| Compound | Symmetry | Case | Theory | Remark | Result | lab value |
|---|---|---|---|---|---|---|
| Ta2W | P-3m1 | - | r2SCAN | - | interband contribution to ε_2 at 3 eV 18; interband contribution to ε_2 at 5 eV 15 | - |
| vanadium (110) contact to 1L molybdenum disulfide | - | - | r2SCAN+rVV10 | the sheet didn't stay whole | unrelaxed W_sep 2.445 J/m2; interface distance d 2.013 Å; contact work function 4.937 eV; vacuum level (VL) shift due to the added sheet 0.051 eV | - |
| C5Hf4Zr | I4/m | - | r2SCAN | - | density of states at the Fermi energy 0.12 per eV per atom | - |
| GaNiSr2 | R3m | - | r2SCAN+rVV10 | - | formation energy from the elements -0.3 eV/atom | - |
| C4CoKO4 | C2/c | - | r2SCAN | - | minimum C–O interatomic distance 1.15 Å; minimum Co–C interatomic distance 1.73 Å; minimum K–O interatomic distance 2.75 Å | - |
| Ca3Ge10Sr3 | C2 | - | PBEsol | - | density of states N(E) averaged over approximately E_F ± 0.4 eV 0.356 states/eV per atom | - |
| rhombohedral indium monoselenide (0001) on cubic cesium auride (110) | - | - | r2SCAN+rVV10 | - | interfacial work of separation 0.28 J/m2; shortest nearest-neighbor distance across the interface 3.32 Å; interface dipole barrier 0.88 eV | - |
| HfZr | P4/mmm | - | r2SCAN+rVV10 | - | calculated E_gap 0.0 eV | - |
| I41/amd Sn(110) on Pnma PdSi(011) | - | - | r2SCAN+rVV10 | - | interfacial work of separation 1.56 J/m2; shortest nearest-neighbor distance across the interface 2.59 Å; contact potential difference Φ(Sn) − Φ(PdSi) -0.329 eV | - |
| LiMgO4V | Cmcm | at 10 GPa | PBEsol | - | calculated minimum direct band gap 3.500 eV | LiMgO4V (Cmcm) at ambient pressure: band gap = 3.43 eV (powder, UV-Vis diffuse reflectance) |
| Pb3S4Sn | Amm2 | neutral tin on the sulfur site (Sn(S)) (next to 5 Pb), supercell of 24 atoms | LDA | - | M_tot per cell 0.000 μ_B; largest single-site spin moment (m_max) 0.000 μ_B | - |
| Cu3Li4MnO8 | R-3m | - | r2SCAN+U | - | principal EFG component V_zz at the Cu site 5.95 ×10²¹ V/m²; copper electric field gradient (EFG) asymmetry parameter 0.00; Cu quadrupolar coupling constant C_Q (absolute value) 31.7 MHz; highest ν_NQR(Cu) 15.8 MHz; principal EFG component V_zz at the Mn site 0.13 ×10²¹ V/m²; manganese electric field gradient (EFG) asymmetry parameter 0.00 | - |
| BaP2Si2 | P4_2mc | selenium-on-phosphorus substitution (Se(P)), at the allowed chemical potentials that minimize its formation energy | r2SCAN with HSE06 band edges | - | defect formation energy at mid-gap 1.35 eV | - |
| PbTaF7 | P21/m | - | r2SCAN | - | shear modulus μ 25.3 GPa; E 65.9 GPa; Poisson's ratio ν 0.30; ρ 7.12 g/cc; bulk modulus 54.4 GPa; universal elastic anisotropy (A_U) 0.57 | - |
| AtBrCa | C2/m | - | r2SCAN+rVV10 | - | average Bader volume per Ca atom 14.4 Å^3; average Bader volume per At atom 57.4 Å^3; average Bader volume per Br atom 41.6 Å^3 | - |
| RbBe2P3O10 | C2/c | interstitial Be | HSE06 | - | (2+/0) transition level above the valence band 3.77 eV; (2+/0) transition level below the conduction band 3.83 eV; (3-/4-) transition level above the valence band 7.58 eV; (3-/4-) transition level below the conduction band 0.02 eV | - |